{"formula": "MoMgF6", "sg": "P-31c", "case": "+1.6% biaxial strain in the (0001) plane", "xc": "HSE12s", "largest on-site spin moment [Bohr magnetons]": 1.317}
{"formula": "PtMo2Hf3", "sg": "P-3m1", "xc": "DFT-r2SCAN", "unscreened free-carrier plasma energy ħω_p [eV]": 4.53, "lowest unscreened intraband plasma energy over electric-field directions [eV]": 4.17, "lowest volume plasmon energy E_p [eV]": 13.88, "−ε_1/ε_2 at 633 nm": 0.17, "solar absorptance of an opaque sample [%]": 38, "T_lum (film thickness 10 nm) [%]": 20}
{"formula": "Mg2NiO3", "sg": "Immm", "case": "-0.5% uniaxial strain along [100]", "xc": "MACE-MPA-0 (machine-learned potential)", "mean atomic volume [Å3/atom]": 9.6}
{"formula": "pyrochlore V2Yb2O7", "xc": "DFT-r2SCAN", "formation enthalpy [eV atom⁻¹]": -3.07}
{"formula": "ordered Cd0.75Zn0.25Se", "sg": "P-4m2", "xc": "DFT-PBEsol", "bulk elastic modulus [GPa]": 55}
{"formula": "TbKS2", "sg": "R-3m", "case": "potassium-on-terbium antisite", "xc": "r²SCAN+rVV10 with HSE06 band edges", "remark": "further charges may be stable", "free-to-bound emission linewidth at room temperature (electron capture in charge state -1) [eV]": 0.41}
{"formula": "InTe-II", "xc": "DFT-r2SCAN", "mean atomic volume [Å3/atom]": 30.2, "observed": "volume 29.22 Å³/atom (diffraction)"}
{"formula": "HgLi4As2", "sg": "R-3m", "xc": "DFT-r2SCAN", "m* of holes parallel to the (001) plane [m_e]": 0.58, "effective mass of holes in the c direction [m_e]": 1.0}
{"formula": "Pt14MnTi", "sg": "P4/mmm", "xc": "DFT-r2SCAN", "mean atomic volume [Å3/atom]": 15.1}
{"formula": "NpCoRbN3", "sg": "P-1", "xc": "DFT-r2SCAN", "E(VB) − E(VB−1) in the spin channel of the valence-band maximum [eV]": 0.30}
{"formula": "VRhIrGa", "sg": "I-4m2", "xc": "DFT-r2SCAN", "ω_p [eV]": 3.65, "RMS Fermi velocity [×10⁵ m/s]": 3.58, "product of resistivity and mean free path [×10⁻¹⁶ Ω m²]": 15.6, "lowest Drude plasma frequency [eV]": 2.57, "maximum plasma energy ħω_p [eV]": 5.16, "ρλ along the most favorable axis [×10⁻¹⁶ Ω m²]": 8.91}
{"formula": "NZP-type CsZr2P3O12", "xc": "DFT-r2SCAN", "magnitude of the Zr quadrupole coupling constant [MHz]": 13.7, "Zr NQR frequency ν_NQR (highest line) [MHz]": 4.11, "V_zz(P) [×10²¹ V/m²]": -0.78, "η_Q(P)": 0.62}
{"formula": "BiPd12Ca3", "sg": "P4/mmm", "xc": "DFT-r2SCAN", "number of 4d electrons per palladium atom in filled states": 9.5, "mean energy of the filled palladium 4d states measured from the Fermi level [eV]": -2.34, "number of 6s electrons per bismuth atom in filled states": 1.8, "mean energy of the filled bismuth 6s states measured from the Fermi level [eV]": -11.14, "number of 6p electrons per bismuth atom in filled states": 2.9, "mean energy of the filled bismuth 6p states measured from the Fermi level [eV]": -4.70}
{"formula": "PaK5S5", "sg": "C2/m", "xc": "r²SCAN+rVV10", "electron effective mass for density of states calculations [m_e]": 25, "effective density of states at the conduction band edge at room temperature [cm^-3]": 3.2e+21, "gap to the next-higher conduction band [eV]": 0.06, "hole effective mass [m_e]": 6.1, "m_dh* [m_e]": 12, "VB effective density of states at room temperature [cm^-3]": 1.1e+21}
{"formula": "In2Ca3Ge3", "sg": "Cmcm", "xc": "DFT-r2SCAN", "average Bader volume of Ca [Å3]": 15.5, "average Bader volume of In [Å3]": 27.1, "average Bader volume of Ge [Å3]": 32.5}
{"formula": "rhombohedral Bi", "sg": "R-3m", "case": "(02-21) facet", "xc": "r²SCAN+rVV10", "vacuum work function [eV]": 4.22, "observed": "Bi (α-As type, R-3m): work function 4.3 eV"}
{"formula": "TlRuO3", "sg": "R-3", "xc": "DFT-HSE06", "mean atomic volume [Å3/atom]": 19.6}
{"formula": "RhCuCaF6", "sg": "P42nm", "xc": "DFT-r2SCAN", "remark": "signs depend on the cell's orientation", "piezoelectric strain constant d15 [pC/N]": 17.2, "piezoelectric strain constant d31 [pC/N]": 1.9, "piezoelectric strain constant d33 [pC/N]": -4.2}
{"formula": "Ag6W3O20Te4", "sg": "C2/c", "case": "manganese substituting for tellurium", "xc": "DFT-HSE06", "remark": "further charges may be stable", "(1-/2-) defect level above the top of the valence band [eV]": 2.58, "(1-/2-) defect level below the bottom of the conduction band [eV]": 1.31}
{"formula": "Zn2Os2Mn4C", "sg": "P4/mmm", "case": "(113) facet", "xc": "DFT-r2SCAN", "surface energy per unit area [J/m2]": 2.06}
{"formula": "Ru2Mn4Ti3Ge3", "sg": "I4/mmm", "case": "double counting: fixed, bands: r2scan, kelvin: 600", "xc": "r²SCAN+DMFT at 600 K with a fixed double counting", "magnetic-ion PDOS normalized to the total DOS at the poorer DMFT gap edge (0 when the gap is absent or determined by a wide band) [%]": 0.00}
{"formula": "Ce2Ti2O5Se2", "sg": "I4/mmm", "xc": "DFT-HSE06", "max. abs. magnetic moment per Ce atom (within atomic spheres) [Bohr magnetons]": 0.95}
{"formula": "ZnCeSi", "sg": "P-6m2", "xc": "DFT-r2SCAN", "formation enthalpy [eV atom⁻¹]": -0.66}
{"formula": "Nb2Ga", "sg": "I4/mcm", "xc": "DFT-r2SCAN", "number of 4d electrons per niobium atom in filled states": 4.2, "mean energy of the filled niobium 4d states measured from the Fermi level [eV]": -1.96, "number of 4s electrons per gallium atom in filled states": 1.0, "mean energy of the filled gallium 4s states measured from the Fermi level [eV]": -7.23, "number of 4p electrons per gallium atom in filled states": 2.3, "mean energy of the filled gallium 4p states measured from the Fermi level [eV]": -2.96}